Simulation summary

| compound | space group | system | theory | remark | result | lab value |
|---|---|---|---|---|---|---|
| ML PdS2 supported on NbN(100) | - | - | r²SCAN+rVV10 | the sheet didn't stay whole | spacing 2.51 Å; work function of the contact 3.13 eV | - |
| MoO3 | Pc | - | HSE06 hybrid DFT | - | computed least direct gap 2.28 eV; computed band gap with spin-orbit coupling 2.28 eV | MoO3 (Pnma): band gap = 2.9 eV (direct); MoO3 (orthorhombic alpha-MoO3, Pnma): smallest direct gap = 3.2 eV (nanostructure, diffuse reflectance spectroscopy) |
| half-Heusler ZrRhSb | - | Sn on the Sb site, in the growth that favours it most | r²SCAN with HSE06 band edges | - | formation energy with Fermi level in mid gap -0.46 eV | - |
| ZrNb | P4/nmm | - | r2SCAN meta-GGA | - | reflectance (450 nm) 53 %; reflectance (550 nm) 55 %; reflectance (633 nm) 63 %; reflectance (650 nm) 64 % | - |
| orthorhombic LaYO3(110)/tetragonal MgSiAs2(100) interface | - | - | r²SCAN+rVV10 | - | work of separation 2.17 J/m²; shortest distance across 1.66 Å; interface dipole -2.78 eV | - |
| Mo2CrRuN4 | P-3m1 | P-3m1 order with 9% unlike pairs | r2SCAN meta-GGA | - | volume 10 Å³ per atom | - |
| MoFe4Ir15 | P4/mmm | - | r2SCAN meta-GGA | - | net moment 0.0 μB per atom | - |
| YIn(BO3)2 | R-3 | at 300 K | r2SCAN meta-GGA | - | lattice thermal conductivity within one 100 nm grain (a) 7.3 W/(m K); lattice thermal conductivity within one 100 nm grain (b) 7.3 W/(m K); lattice thermal conductivity within one 100 nm grain (c) 5.5 W/(m K) | - |
| BaSm2PtO5 | P4/mbm | (001) face, terminated by half a plane of O, with BaPt beneath, from the bulk band edges | HSE06 hybrid DFT | 4f levels left out | surface electron affinity 1.5 eV | - |
| Li2Ag2MgCl6 | C2/m | - | r2SCAN meta-GGA | - | energy above hull 21 meV/atom; cohesive energy 3.23 eV/atom; density 3.43 g/cm³ | - |
| MnNiRuAl | F-43m | - | r2SCAN meta-GGA | - | elastic constant (C11) 291 GPa; elastic constant (C12) 143 GPa; elastic constant (C44) 133 GPa | - |
| manganese(III) carbonate | P1 | - | r²SCAN+U | - | distance to the next valence band of its spin 0.56 eV | - |
| niobium diselenide | P6_3/mmc | - | r²SCAN+rVV10 | - | layer net moment 1 μB per formula unit; layer thickness between outermost nuclei 3.34 Å; layer strain when freed 0.0 %; layer spacing in the crystal 6.41 Å; shortest contact between layers 3.67 Å | - |
| RbTlSnCl6 | P-31c | - | r²SCAN+rVV10 | - | mean Bader charge (Rb) 0.89 e; mean Bader charge (Tl) 0.80 e; mean Bader charge (Sn) 2.14 e; mean Bader charge (Cl) -0.64 e | - |
| La2Ni3 | Immm | - | r2SCAN meta-GGA | - | states at the Fermi level per eV per atom of its element (La 5d) 0.56; states at the Fermi level per eV per atom of its element (La 4f) 0.064; states at the Fermi level per eV per atom of its element (Ni 3d) 0.31 | - |
| CaBiO3 | R-3 | - | r2SCAN meta-GGA | - | onset of strong absorption (10 per μm) 1.573 eV; reflectance at 589 nm 23.27 %; refractive index at 589 nm 1.879; extinction coefficient at 589 nm 1.228; refractive index at 193 nm 2.046; extinction coefficient at 193 nm 1.387 | - |
| interface between Cr and ZnSe(110) | - | - | r²SCAN with HSE06 band edges | this method failed a lab check: a barrier's change between two contacts on one III–V crystal; this method failed a lab check: a barrier's change between two nitrides or other such compounds on Si or Ge | electron barrier 0.856 eV; hole barrier 1.43 eV | Cr on ZnSe: Schottky barrier for electrons = 1.26 eV (Cr/Au contact, vapour-phase-grown ZnSe) |
| Ni7Sn3 | C2/m | - | DFT (PBEsol) | - | density of states within about 0.2 eV of the Fermi level 0.556 states/eV per atom | - |
| LiCdInTe2Se | P1 | P1 order with 56% unlike pairs | HSE06 hybrid DFT | - | computed band gap 1.7 eV | - |
| monoclinic zirconium dioxide | - | defect pair of N on the O site and a F interstitial defect | HSE06 hybrid DFT | N_O–F_i can rearrange into a lower defect | metastable transition level above valence band (+2/+1) 3.06 eV; metastable transition level below conduction band (+2/+1) 2.15 eV; metastable transition level above valence band (-1/-2) 2.03 eV; metastable transition level below conduction band (-1/-2) 3.17 eV | - |
| LaAuOS | Cmme | - | r2SCAN meta-GGA | - | rms displacement at 298 K (La, a) 0.076 Å; rms displacement at 298 K (La, b) 0.076 Å; rms displacement at 298 K (La, c) 0.083 Å; rms displacement at 298 K (Au, a) 0.103 Å; rms displacement at 298 K (Au, b) 0.108 Å; rms displacement at 298 K (Au, c) 0.108 Å | - |
| CoNi3 | R-3m | - | r2SCAN meta-GGA | - | shear modulus 91 GPa; Young's modulus 240 GPa | - |
| W2IrCo | P4/mmm | - | r2SCAN meta-GGA | - | volume 14 Å³ per atom | - |
| Ra2SrPaO6 | C2/m | - | r2SCAN meta-GGA | - | plasma frequency 0.99 eV; rms Fermi velocity 1.39 ×10⁵ m/s; resistivity times mean free path 76.2 ×10⁻¹⁶ Ω m²; lowest plasma frequency 0.93 eV; highest plasma frequency 1.07 eV; resistivity times mean free path along best axis 63.4 ×10⁻¹⁶ Ω m² | - |
| delafossite silver indium oxide | R-3m | native In interstitial | r²SCAN with HSE06 band edges | further charges may be stable | zero phonon line (electron capture at charge +2) 1.11 eV; relaxation energy (electron capture at charge +2) 0.23 eV; mean phonon energy (electron capture at charge +2) 42 meV; lower bound on the Huang Rhys factor (electron capture at charge +2) 5.5; classical barrier to nonradiative capture (electron capture at charge +2) 0.84 eV; emission peak if radiative (electron capture at charge +2) 0.88 eV | - |
| B2 NiAl | Pm-3m | - | revPBE+D3 | - | lattice constant a 2.841 Å | a = 2.881 Å (B2) |
| GaCrV3Se8 | R3m | - | r2SCAN meta-GGA | - | energy above hull 0.0 meV/atom; cohesive energy 4.03 eV/atom; density 5.43 g/cm³ | - |
| PaFe3B | Pm-3m | - | r2SCAN meta-GGA | - | states at the Fermi level 0.28 per eV per atom | - |
| BaCa3Pt | Pmn2_1 | - | r²SCAN+rVV10 | - | computed band gap with spin-orbit coupling 0.00 eV | - |
| RaCoIO6 | P312 | - | r2SCAN meta-GGA | - | energy above hull 0.0 meV/atom; cohesive energy 4.08 eV/atom; density 6.30 g/cm³; formation energy with spin-orbit coupling -1.346 eV/atom | - |
| Fe5Co6Si | Immm | - | r2SCAN meta-GGA | - | largest atomic moment 3.14 μB; magnetisation 2.18 T; size of the spin polarisation at Fermi level 5 %; lead of parallel spins over the best other order 157 meV per magnetic atom | - |
| Y2Co3Al | R-3m | - | r2SCAN meta-GGA | - | volume 17 Å³ per atom | - |